As measured, unstrained Si (diamond, Fd-3m) has a bulk modulus of 98 GPa. At the DFT (PBEsol) level, hexagonal diamond Si (P63/mmc) (+1.5% biaxial strain in the (10-10) plane) shows a K0 of 84 GPa.
Experiment gives unstrained AlAs (F-43m) a band gap of 2.16 eV. According to HSE06@PBE, zinc-blende AlAs (F-43m) (-3% biaxial strain in the (110) plane) has a theoretical bandgap energy of 1.6 eV.
At the DFT (PBEsol) level, PaIrGa2 (Cmcm) shows a majority-minus-minority spin polarisation of the current of 0.0 %.
According to r2SCAN meta-GGA, trigonal BaGaSnH (P-3m1, no. 164) has a total magnetic moment per atom of 0.0 μB per atom.
According to HSE06 hybrid DFT, GaAlN2 (Pmm2) has a theoretical bandgap energy of 3.9 eV.
At the r2SCAN meta-GGA level, tetragonal BaPbTi2O6 (P4mm, no. 99) shows a crystal density of 6.85 g/cm^3, a ΔE vs. competing phases of 6 meV/atom and a cohesive energy of 6.10 eV/atom.
According to r²SCAN+U, MnSb2O6 (P-31m) has a crystal density of 5.96 g/cm^3.
At the DFT (PBE) level, TiNbC2 (P4/mmm) shows a lowest zone-center optical phonon frequency (negative if imaginary) of 255.9 cm⁻¹.
According to r2SCAN meta-GGA, hexagonal NiTaS2 (P63mc, no. 186) (no spin) has an elastic shear modulus of 78.5 GPa and a tensile modulus of 201 GPa.
According to SevenNet-0 (machine-learned potential), tetragonal EuSrSe2 (P4/mmm, no. 123) has a G_Hill of 23.48 GPa, a polycrystalline Young's modulus (Hill) of 59.51 GPa, a C11 of 71.42 GPa, a C12 of 37.94 GPa, a C13 of 17.98 GPa and a C33 of 92.94 GPa.
As measured, KTaO3 (Pm-3m) at ambient pressure has a smallest direct gap of 4.35 eV (single crystal, spectroscopic ellipsometry). According to LAK, cubic potassium tantalate (Pm-3m, no. 221) (at 10 GPa) has a theoretical lowest direct band-gap energy E_dir of 3.604 eV.
According to r2SCAN meta-GGA, LiCo2S2 (P-4m2) has a cell volume per atom of 16 Å³/atom.
At the HSE06 hybrid DFT level, orthorhombic LiRhTiO4 (Imma, no. 74) shows a theoretical minimum vertical gap between the valence and conduction bands of 2.73 eV.
According to r2SCAN meta-GGA, hexagonal nickel selenide (P63/mmc, no. 194) (on the lattice of NiS) has a C33 of 265.9 GPa, a C44 of 47.56 GPa, a max. atomic spin moment ms of 0.000 Bohr magnetons, a Poisson's ratio (Hill) of 0.422, a longitudinal sound speed in the polycrystalline material of 5.759 km s⁻¹ and a transverse acoustic velocity vT in polycrystalline form of 2.114 km s⁻¹.
According to DFT (PBE), hexagonal EuGa2 (P63/mmc, no. 194) has a crystal density of 7.14 g/cm^3, a ΔE vs. competing phases of -33 meV/atom, a cohesive energy of 2.97 eV/atom and a D(EF) of 0.33 per eV per atom.
According to r2SCAN meta-GGA, tetragonal YPaO4 (I41/amd, no. 141) has a crystal density of 8.26 g/cm^3, a ΔE vs. competing phases of -156 meV/atom and a cohesive energy of 7.66 eV/atom.
At the r2SCAN meta-GGA level, tetragonal ordered PdCd0.5Zn0.5 (P4/mmm, no. 123) shows a phonon-limited resistivity at 300 K along the most conductive direction (r2SCAN) of 2.59 micro-ohm cm, a resistivity ratio of the least conductive to the most conductive direction at the r2SCAN level of 1.73, an electrical resistivity due to phonon scattering at 77 K, calculated with Ziman's formula and the r2SCAN functional of 0.67 micro-ohm cm, a phonon-limited temperature coefficient of resistivity α (r2SCAN, 300 K) of 0.35 % per K, a Drude relaxation time at 300 K of 26.9 fs and a r2SCAN plasma frequency of 7.10 eV.
According to DFT (PBE), RbLiGd2O4 (Cmcm) has a crystal density of 6.30 g/cm^3, a ΔE vs. competing phases of -15 meV/atom and a cohesive energy of 5.53 eV/atom.
According to DFT (PBE), triclinic La2Lu2Hf3O12 (P1, no. 1) (no spin) has a cell volume per atom of 14 Å³/atom.
At the HSE06 hybrid DFT level, monoclinic LuAgCu4S4 (P2/c, no. 13) shows a total magnetic moment per atom of 0.0 μB per atom.
According to DFT-LDA, KScZr2O6 (Pmm2) (remark: doubtful) has a hole effective mass (harmonic mean over directions) of 1.867 mₑ.
At the r²SCAN+rVV10 level, LiPb2InS4 (C2/m) shows an E_f of -0.8 eV/atom.
At the PET-MAD-S 1.6 (machine-learned potential) level, trigonal ordered In0.25Ga0.75As0.5Sb0.5 (P3m1, no. 156) shows a cell volume per atom of 27 Å³/atom.
According to r²SCAN+rVV10, KFe2TaSe4 (Cm) has a total magnetic moment per atom of 0.0 μB per atom.